Calculated properties

At the DFT-PBEsol level, palladium ditelluride (PdTe₂) [Pnnm] (on the lattice of NiTe2) shows a lowest optical phonon at the zone centre (negative if imaginary) of -26.38 cm⁻¹.
At the r2SCAN+U+rVV10 level, K₃Fe₂Cl₉ [P-3m1] shows a bulk over shear modulus of 1.93, a longitudinal sound speed of 4.10 km/s, a transverse sound speed of 2.27 km/s, a mean sound speed of 2.53 km/s, a Debye temperature of 259 K and a minimum lattice thermal conductivity of 0.57 W/(m K).
At the hybrid DFT (HSE06) level, Ba₂V₃F₁₀ [C2/m] shows a sizes of the largest moments within atomic spheres (V) of 2.26 μB.
At the r2SCAN+rVV10 level, Re₂B₃ [R-3m] shows a magnetic moment of 0.00 μB per atom.
According to r2SCAN+rVV10, Fr5Br4Cl [Immm] has an electron density of states mass of 0.34 m_e, an effective density of conduction states at 300 K of 5e+18 per cm³, a distance to the next conduction band of 1.03 eV, a hole mass of 2.4 m_e, a hole density of states mass of 8.1 m_e and an effective density of valence states at 300 K of 5.7e+20 per cm³.
At the DFT (r2SCAN) level, TiSn₂O₄ [P4₂/mbc] shows a gap slope with pressure of -36.6 meV/GPa, a calculated gap slope with log volume of 2.68 eV, a calculated least direct gap slope with log volume of 2.74 eV and a hydrostatic bulk modulus of 73.4 GPa.
At the r2SCAN with HSE06 band edges level, Ir vacancy in ternary skutterudite Ge3Ir2S3 [R-3] (site 18f at 0.0 0.5 0.75, in the growth that favours it most) (remark: further charges may be stable) shows a formation energy with Fermi level at valence band top (charge 0) of 2.61 eV, a formation energy with Fermi level at valence band top (charge -1) of 2.88 eV, a formation energy with Fermi level at valence band top (charge -2) of 3.73 eV and a formation energy with Fermi level at valence band top (charge -3) of 4.67 eV.
According to hybrid DFT (HSE06), C₁₅H₁₀N₄O₂ [P-1] has a calculated band gap of 3.76 eV.
At the r2SCAN+rVV10 level, Rb3SnBr7 [Cm] shows a nearest neighbours (Sn–Br) of 2.60 Å and a nearest neighbours (Rb–Br) of 3.35 Å.
According to DFT (r2SCAN), Rh4SnAs3 [Pm] has a bulk modulus of 163 GPa.
According to DFT (r2SCAN), BaPtOsO₆ [P312] has a magnetisation of 0.17 T and a spin polarisation at Fermi level of 100 %.
According to hybrid DFT (HSE06), MnRuCoGa [F-43m] has a density of states within about 0.2 eV of the Fermi level of 0.415 states/eV per atom, a spin polarisation near the Fermi level of -71.98 % and a largest spin moment on one atom of 3.776 μB.
At the r2SCAN+rVV10 level, Ba₂ZnSe₃ [Pnma] (at 300 K) shows a lattice thermal conductivity (a) of 1.2 W/(m K), a lattice thermal conductivity (b) of 2.1 W/(m K) and a lattice thermal conductivity (c) of 1.2 W/(m K).
According to DFT (r2SCAN), VPd₂Pt [P2₁/m] has a mean Bader basin volume (V) of 9.4 Å³, a mean Bader basin volume (Pd) of 15.6 Å³ and a mean Bader basin volume (Pt) of 18.5 Å³.
At the DFT (r2SCAN) level, Np₃Si₂ [P4/mbm] shows an electrons per atom (filled shells, Np 6d) of 2.4, a band centre from the Fermi level (filled shells, Np 6d) of -2.05 eV, an electrons per atom (filled shells, Np 5f) of 4.1, a band centre from the Fermi level (filled shells, Np 5f) of -0.91 eV, an electrons per atom (filled shells, Si 3p) of 2.7 and a band centre from the Fermi level (filled shells, Si 3p) of -2.31 eV.
At the DFT (r2SCAN) level, Sr2Mn2O4Te [Pnma] shows an energy above hull of 0.0 meV/atom, a cohesive energy of 5.03 eV/atom, a density of 4.97 g/cm³ and a formation energy with spin-orbit coupling of -2.392 eV/atom.
At the Eliashberg theory (on r2SCAN's linear response, with PBEsol's spin-orbit correction) level, Ti2WC3 [P-3m1] (spin-orbit: if heavy) shows a superconducting temperature by isotropic Eliashberg theory of 10.6 K, a superconducting temperature by anisotropic Eliashberg theory in r2SCAN, with any correction for spin-orbit coupling of 10.9 K, an electron-phonon coupling λ of 0.96, a logarithmic mean energy of the phonons that couple in r2SCAN, with any correction for spin-orbit coupling of 18.4 meV, a Sommerfeld coefficient γ in r2SCAN, with any correction for spin-orbit coupling of 7.44 mJ/(mol K²) and a London penetration depth without defects in r2SCAN, with any correction for spin-orbit coupling of 58 nm.
According to DFT (r2SCAN), V₄AlSnC₂ [P-6m2] has a bulk modulus of 178 GPa.
According to r2SCAN+rVV10, ThOSe(001) deposited on Gd₃BiO₃(100) has a work of separation of 0.840 J/m², a shortest distance across of 2.92 Å and an interface dipole of 1.75 eV.
At the r2SCAN+rVV10 level, C₁₅H₉NO₄ [P-1] shows an electrons per atom (filled shells, C 2p) of 2.7, a band centre from the valence band top (filled shells, C 2p) of -5.02 eV, an electrons per atom (filled shells, H 1s) of 0.7, a band centre from the valence band top (filled shells, H 1s) of -5.94 eV, an electrons per atom (filled shells, O 2p) of 4.4 and a band centre from the valence band top (filled shells, O 2p) of -4.13 eV.
At the r2SCAN with HSE06 band edges level, a Si-for-Al substitution in double perovskite strontium aluminum niobate (remark: further charges may be stable) shows an emission width at 300 K (hole capture at charge 0) of 0.65 eV.
Measurements on Sr3SiO (Pnma) find a = 7.12, b = 10.07, c = 7.12 Å (powder X-ray diffraction, on the paper's own axes). According to DFT (r2SCAN), Sr₃SiO [Pnma] (+1.2% biaxial strain in the (001) plane) has a lattice constant a of 7.238 Å, a lattice constant b of 10.23 Å, a lattice constant c of 7.077 Å, a density of 3.890 g/cm³, a mean distance to the nearest neighbour of 2.698 Å and a shortest distance from Si to its first shell of neighbours of 3.196 Å.
At the r2SCAN+rVV10 level, C₆H₂O₂F₄ [P2₁/c] shows an elastic constant (C44) of 10.8 GPa, an elastic constant (C55) of 16.1 GPa, an elastic constant (C66) of 8.1 GPa, an elastic constant (C15) of 18.2 GPa, an elastic constant (C25) of 1.8 GPa and an elastic constant (C35) of 10.7 GPa.
At the r2SCAN+rVV10 level, LaNiSb₂ [P4/nmm] shows a density of 7.54 g/cm³, a cohesive energy of 4.54 eV/atom and a states at Fermi level of 0.649 per eV per atom.